Simulation summary

Calculations on CdPb₄S₄Se (R3m) (uniaxial strain ∥ [112̄0]: +2.25%) with GW (G₀W₀@r2SCAN) yield a calculated Eg^dir of 0.931 eV.
With M05-2X, we obtain for BaB2SiTe6 (P1) (on the lattice of BaB2SiSe6) a calculated Eg^dir of 3.704 eV.
Calculations on MgSn₂O₃ (C2/m) (-1% equibiaxial strain in (001)) with r2SCAN+rVV10 yield a calculated Eg^dir of 2.219 eV.
Calculations on K2SnSe3 (P-1) (-1.5% biaxial strain in the (001) plane, other dimensions held) with DFT-LDA yield a calculated Eg^dir of 1.539 eV.
With DD-r2SCANH, we obtain for TlAuI₂ (C2/m) (uniaxial strain ∥ [001]: +0.5%) a calculated Eg^dir of 3.538 eV.
Calculations on TeO₂ (Fdd2) with PBEsol+D3(BJ) yield a calculated Eg^dir of 3.672 eV. In experiments on TeO2 (alpha-TeO2 (paratellurite), P41212), the smallest direct gap is 3.79 eV (powder, diffuse reflectance spectroscopy).
Calculations on ordered In₀.₅Al₀.₅Sb (P4̄m2) with DD-RSH-CAM yield a calculated Eg^dir of 1.084 eV.
With DFT (PBEsol), we obtain for Rb2AuH (R-3m) (on the lattice of Cs2AuH) a calculated Eg^dir of 2.078 eV.
Calculations on Al₃As₂Sb (I4̄m2) (+0.75% equibiaxial strain in (110)) with DFT (PBEsol) yield a calculated Eg^dir of 1.055 eV.
With BLYP+D3(BJ), we obtain for BeCd₃S₄ (P4̄3m) (ε_biax = +1% in the (001) plane, all other strains zero) a calculated Eg^dir of 1.688 eV.
With HSE06+D3, we obtain for C₄H₈N₂S₂ (C2/c) (P = 2 GPa) a calculated Eg^dir of 5.157 eV.
With HSE06 hybrid DFT, we obtain for ordered Sr₀.₅Ca₀.₅SnO₃ (Pmc2₁) (at the lattice parameters of SrCaPb₂O₆) a calculated Eg^dir of 2.843 eV.
Calculations on ordered Si₀.₃Ge₀.₇ (I4̄m2) with r2SCAN+rVV10 yield a calculated Eg^dir of 0.525 eV.
Calculations on RbPbRhF₆ (F4̄3m) (P = 4 GPa) with HSEsol yield a calculated Eg^dir of 4.135 eV.
With HSE12s, we obtain for Ga₂PbTe₄ (C2/m) (remark: doubtful) a calculated Eg^dir of 0.533 eV.
Calculations on Al₈NP₇ (P4̄m2) with GW (G₀W₀@r2SCAN) yield a calculated Eg^dir of 1.861 eV.